Simulation summary

Crystal  Space group  Case  Theory  Remark  Result  measured
VMn5Ga2  I4/mmm  -  r2SCAN + SOC  -  orbital moment μL of V for spins parallel to the c axis -0.022 μ_B; orbital moment μL of V for spins parallel to the a axis -0.022 μ_B  -
Y4Rh3Ga  Pmm2  -  r²SCAN  -  bulk modulus B 89 GPa  -
AgAlSnSe4  I-4  -  r²SCAN  -  orientationally averaged refractive index in the long-wavelength limit 2.631  -
amorphous As0.36Se0.36Ga0.28  -  -  r2SCAN+rVV10  a learned potential made the glass; this method failed its lab check; its conductivities tend to be low  vibrational thermal conductivity at 100 K in the Allen–Feldman model 0.187 W m⁻¹ K⁻¹; vibrational thermal conductivity at 150 K in the Allen–Feldman model 0.204 W m⁻¹ K⁻¹; vibrational thermal conductivity at 200 K in the Allen–Feldman model 0.211 W m⁻¹ K⁻¹; vibrational thermal conductivity at 250 K in the Allen–Feldman model 0.215 W m⁻¹ K⁻¹; vibrational thermal conductivity at 400 K in the Allen–Feldman model 0.219 W m⁻¹ K⁻¹; vibrational thermal conductivity at 500 K in the Allen–Feldman model 0.220 W m⁻¹ K⁻¹  -
AuSe2O5  C2/c  at 300 K  r2SCAN+rVV10  -  a-axis lattice thermal conductivity 2.1 W m⁻¹ K⁻¹; lattice thermal conductivity along [010] 2.8 W m⁻¹ K⁻¹; lattice thermal conductivity along the c axis 3.0 W m⁻¹ K⁻¹  -
Ba6IrP  P-31m  -  r2SCAN+rVV10  -  magnetic moment per atom 0.1 μB per atom  -
calcium pentafluoroaluminate  P21/c  -  r²SCAN  -  F_vib including zero-point energy at 50 K 60 meV per atom; F_vib including zero-point energy at 100 K 59 meV per atom; F_vib including zero-point energy at 200 K 49 meV per atom; F_vib including zero-point energy at 298 K 31 meV per atom; F_vib including zero-point energy at 600 K -61 meV per atom; F_vib including zero-point energy at 1000 K -239 meV per atom  -
BaZn2(PO4)2  R-3  -  r²SCAN  -  mean net atomic charge of Ba from Bader analysis 1.71 e; mean net atomic charge of Zn from Bader analysis 1.43 e; mean net atomic charge of P from Bader analysis 3.85 e; mean net atomic charge of O from Bader analysis -1.53 e  -
RbF  Pm-3m  -  r²SCAN  -  elastic stiffness C11 92.0 GPa; elastic stiffness C12 10.0 GPa; elastic stiffness C44 9.3 GPa  -
SrMg2Bi2 (0001)/VFeSb (110) interface  -  -  r2SCAN+rVV10  -  work of separation per unit area 1.45 J m-2; d_min (film–substrate) 2.50 angstrom; dipole-induced potential shift at the interface -1.04 eV  -
Co7Ir3  Amm2  -  r²SCAN  metallic, and in good metals electrons carry most of the heat  bulk modulus divided by modulus of rigidity 1.93; longitudinal sound velocity 5.17 km s⁻¹; shear wave velocity 2.86 km s⁻¹; mean sound speed 3.19 km s⁻¹; T_Debye 413 K; lower limit of lattice thermal conductivity 1.1 W m⁻¹ K⁻¹  -
Ag2BeSnSe4  I-42m  p-type conduction  HSE06 + SOC  -  max. power factor/τ (Seebeck magnitude ≥ 100 μV/K, T = 300 K) 12 ×10¹⁰ W/(m K² s)  -
PbSnSe3  Amm2  -  WC  doubtful: the cells may differ in a second way, such as a distortion that only some of them made, so their differences needn't come from the stated change  computed band gap 0.0 eV  -
NbPd6Ag  P4/mmm  -  r²SCAN  -  rigidity modulus 63 GPa; elastic modulus 168 GPa  -
MgZrN2  I41/amd  p-type conduction  r2SCAN + SOC  The undoped crystal's own electrons and holes change the coefficient by 10 μV/K or more up to 10¹⁸ per cm³ at 900 K, and the second set's often at heavier doping and lower temperature too. Those values hang on the gap, and on giving electrons and holes the same relaxation time. r2SCAN usually makes a gap too narrow. HSE06 gives these bands a gap of 1.57 eV  peak thermoelectric power factor per relaxation time at 300 K 11 ×10¹⁰ W/(m K² s); peak thermoelectric power factor per relaxation time at 600 K 37 ×10¹⁰ W/(m K² s); peak thermoelectric power factor per relaxation time at 900 K 75 ×10¹⁰ W/(m K² s)  -
L21 Ru2MnSi  -  -  LDA  -  E_f -0.4 eV atom⁻¹  -
Fr2RaZn3F12  R-3m  -  r²SCAN  -  Zn 3d electron count per atom (filled states) 9.7; occupied Zn 3d band center relative to the Fermi level -4.35 eV; F 2p electron count per atom (filled states) 5.7; occupied F 2p band center relative to the Fermi level -2.14 eV  -
amorphous O-Ti (33.3 at.% Ti, balance O)  -  lutetium at the titanium position, mean over sites, Fermi level at the valence band's top, against hcp Lu and ω-Ti  r²SCAN  the same calculation in HSE06 failed its lab check; a learned potential made the glass  ΔEf (charge state 0) 1.15 eV; ΔEf (charge state -1) 1.47 eV  -
Na3MoO4Cl  P4/nmm  -  r2SCAN0  -  unit cell dimension a 7.418 angstrom; cell parameter along the c axis 5.288 angstrom  a = 7.494, c = 5.341 Å (296 K, diffraction)
Ba2MgZn3In4  P-4m2  -  r²SCAN  -  bare plasma frequency ωpl 4.86 eV; square root of the mean-square Fermi velocity 7.56 ×10⁵ m/s; bulk resistivity × electron mean free path 16.3 ×10⁻¹⁶ Ω m²; lowest Drude plasma frequency 4.60 eV; ωp,max 4.99 eV; electrical resistivity times electron mean free path (ρ·λ) for transport along the best axis 15.0 ×10⁻¹⁶ Ω m²  -
amorphous Sn0.65Ga0.35O1.82  -  -  r2SCAN+rVV10  a learned potential made the glass; this method failed its lab check; its conductivities tend to be low  Allen–Feldman (AF) thermal conductivity at T = 300 K 0.836 W m⁻¹ K⁻¹; 300 K thermal diffusivity 0.331 mm²/s  -
Ti4SiP  P4/mcc  -  r²SCAN  -  ε2^inter(0.5 eV) 62; ε2^inter(0.75 eV) 38; ε2^inter(1 eV) 35; ε2^inter(1.25 eV) 30; ε2^inter(1.5 eV) 28; ε2^inter(2 eV) 22  -
film of La2Hf2O7 (110) on BaSrTi2O6 (100) [perovskite (110)]  -  -  r2SCAN+rVV10 with HSE06 band edges  -  valence band offset (film relative to the substrate) 0.13 eV; conduction band offset (film relative to the substrate) 2.73 eV  -
Mn5As  Cmmm  -  r²SCAN  -  elastic stiffness C44 66.4 GPa; elastic stiffness C55 61.6 GPa; elastic stiffness C66 65.7 GPa  -